Simulation summary

r²SCAN gives CaCuMg14O16 in Pmmm (at 600 K) a frequency below which heat is carried (50%) of 70 cm-1 and a frequency below which heat is carried (90%) of 269 cm-1.
r²SCAN predicts that ErIrSn in P6̄2m, hexagonal has a states at the Fermi level of 0.60 per eV per atom.
rVV10 gives EuB₆ in Pm3̄m, cubic an isotropic shear modulus of 108 GPa, an isotropic Young's modulus of 263 GPa, an isotropic Poisson's ratio of 0.220, an elastic constant C11 of 438 GPa, an elastic constant C12 of 15.9 GPa and an elastic constant C13 of 15.9 GPa. When EuB6 (Pm-3m) is measured, the C11 is 415 GPa (single crystal, 200 K, ultrasonic) and the C12 is 42 GPa (single crystal, 200 K, ultrasonic).
HSE gives In₃PAs₂ in Pmm2, orthorhombic a calculated smallest direct gap of 0.660 eV. In the lab, In3PAs2 (alloy, F-43m) shows a band gap of 0.7 eV (0 K, transmission edge and photoluminescence).
r²SCAN gives Rb₂GeSi₃O₉ in P6₃/m, hexagonal a bulk over shear modulus of 1.54, a longitudinal sound speed of 6.65 km/s, a transverse sound speed of 3.92 km/s, a mean sound speed of 4.35 km/s, a Debye temperature of 549 K and a minimum lattice thermal conductivity of 1.4 W/(m K).
r²SCAN predicts that SrRuO₃ in P6₃/mmc, hexagonal has an electrons per atom (filled shells, Ru 4d) of 5.9, a band centre from the Fermi level (filled shells, Ru 4d) of -4.39 eV, an electrons per atom (filled shells, O 2p) of 5.0 and a band centre from the Fermi level (filled shells, O 2p) of -4.57 eV.
r²SCAN predicts that the point defect V_{Li}⁰ in Li₃Cu₂O₄ in C2/m, monoclinic (Wyckoff 4i, x = 0.36, y = 0, z = 0.63, lithium-rich growth) (remark: Another defect let the crystal relax to a form that is 2 meV per atom lower, so the crystal may be unstable, though in a metal so small a gain may come from the sampling of k-points) has a defect formation energy of 3.0 eV.
r²SCAN predicts that Sc2NiSn in P21/m (remark: metallic, and in good metals electrons carry most of the heat) has a bulk over shear modulus of 2.27, a longitudinal sound speed of 4.91 km/s, a transverse sound speed of 2.59 km/s, a mean sound speed of 2.89 km/s, a Debye temperature of 320 K and a minimum lattice thermal conductivity of 0.77 W/(m K).